DFT results

Ba3Bi3CrO3 (space group #194) by r2SCAN meta-GGA → average volume per atom 26.6 A^3/atom
bromine(V) fluoride (space group #62) by r2SCAN meta-GGA → average volume per atom 15.2 A^3/atom
4H-elemental silver, -3% (0001) biaxial strain by SCC-DFTB (tight binding) → average volume per atom 18.6 A^3/atom [measured: unstrained Ag (P63/mmc): volume = 18.04 Å³/atom (diffraction)]
IS4Sb2Sc (space group #12), non-spin-polarized by r²SCAN+rVV10 → average volume per atom 25.9 A^3/atom
CaIrSi3 (space group #107) by DFT (PBE) → average volume per atom 17.6 A^3/atom
hcp Y (space group P63/mmc) by DFT (PBEsol) → average volume per atom 31.3 A^3/atom [measured: volume = 33.01 Å³/atom (diffraction)]
indium orthotantalate (space group #115) by MACE-MPA-0 (machine-learned potential) → average volume per atom 11.6 A^3/atom [measured: InTaO4 (P2/c): volume = 11.98 Å³/atom (diffraction)]
Ga3Pt (space group #223) by PET-OMAD-S (machine-learned potential) → average volume per atom 15.5 A^3/atom
BaBr6Th (space group #51) by r²SCAN+rVV10 → average volume per atom 31.0 A^3/atom
Al3GaN4 (space group #115) by DFT (PBEsol) → average volume per atom 10.7 A^3/atom
CdS3Zn2 (space group #119) by DFT (PBEsol) → average volume per atom 21.0 A^3/atom
hexagonal chromium heminitride, non-spin-polarized by DFT (PBE) → average volume per atom 9.7 A^3/atom [measured: Cr2N (P-31m): volume = 9.97 Å³/atom (diffraction)]
C2TiZr (space group #129), 2/2 superlattice by WC → average volume per atom 11.5 A^3/atom
ZrBeB (space group Imma) by r²SCAN+rVV10 → average volume per atom 11.7 A^3/atom
HfN4Zr3 (space group #123) by r2SCAN meta-GGA → average volume per atom 11.9 A^3/atom
VIr2 (space group Pnma) by r2SCAN meta-GGA → average volume per atom 13.8 A^3/atom